M'-type YTaO4: calculated and measured properties

Band gap: calculated: GW (G₀W₀@r²SCAN) 6.29 eV; mBJ 5.22 eV; SOGGA 3.97 eV; DFT (PBEsol) 3.97 eV; PBE0 6.47 eV; DFT-LDA 3.92 eV; r²SCAN0 6.76 eV; TASK 5.18 eV; GW (G₀W₀@PBE) 5.74 eV; DD-RSH-CAM+SOC 7.04 eV; GW (G₀W₀@PBEsol) 5.82 eV; PBEsol with its own U and V, on the r²SCAN structure 4.81 eV; r²SCAN with spin-orbit coupling, on the r²SCAN structure 4.56 eV; HSEsol 5.53 eV | measured: 5.1 eV (powder, absorption edge and luminescence excitation)
Highest zone-center phonon (calculated without LO-TO splitting): calculated: DFT (PBEsol) 800.9 cm⁻¹; PET-MAD-S 1.6 (machine-learned potential) 800.3 cm⁻¹; r²SCANh 827 cm⁻¹; HSE06 hybrid DFT 827 cm⁻¹; PET-OMAD-S (machine-learned potential) 798.8 cm⁻¹; DFT (PBE) 786 cm⁻¹; CHGNet 0.3.0 (machine-learned potential) 797.4 cm⁻¹; r2SCAN meta-GGA 815.3 cm⁻¹ | measured: 818 cm⁻¹ (M' (modified monoclinic), powder, Raman-active modes only, Raman spectroscopy)
Formation energy: calculated: HSEsol -3.484 eV/atom; SevenNet-l3i5+D3(BJ) (machine-learned potential) -3.309 eV/atom; vdW-DF3-opt2 -3.495 eV/atom; rVV10 -3.486 eV/atom; DFT (PBEsol) -3.374 eV/atom; r²SCAN, corrected for spin-orbit coupling -3.561 eV/atom; SevenNet-l3i5 (machine-learned potential) -3.255 eV/atom; MACE-MPA-0+D3(BJ) (machine-learned potential) -3.485 eV/atom; HSE06 hybrid DFT -3.398 eV/atom; RPBE -3.088 eV/atom; BLYP -3.592 eV/atom; PBE0 -3.419 eV/atom; SevenNet-0 (machine-learned potential) -3.301 eV/atom; DFT-LDA -3.671 eV/atom | measured: -2067 kJ/mol, or -3.571 eV/atom (formation enthalpy, M' monoclinic, powder, 298 K, oxide melt solution calorimetry with literature oxide enthalpies)
Volume: calculated: LAK 12.57 Å³/atom; PBE0 12.26 Å³/atom; PW91 12.51 Å³/atom; MACE-MPA-0+D3(BJ) (machine-learned potential) 12.44 Å³/atom; MS2 12.23 Å³/atom; DFT (PBE) 12.58 Å³/atom; vdW-DF 12.97 Å³/atom; DFT (PBEsol) 12.11 Å³/atom; r2SCAN meta-GGA 12.29 Å³/atom; AM05 12.15 Å³/atom; SevenNet-l3i5+D3(BJ) (machine-learned potential) 12.4 Å³/atom; HSEsol+SOC 11.93 Å³/atom; PET-OMat-S (machine-learned potential) 12.61 Å³/atom; DFT-LDA 11.75 Å³/atom | measured: 12.25 Å³/atom (diffraction); 12.22 Å³/atom (diffraction); 12.21 Å³/atom (diffraction)
Entropy at 300 K: calculated: DFT (PBEsol) 114.1 J/(K mol YTaO4); PET-OMAD-S (machine-learned potential) 115.7 J/(K mol YTaO4) | measured: 115.6 J/(mol K) (standard entropy, M' monoclinic, powder, 298 K, cryogenic heat capacity measurements)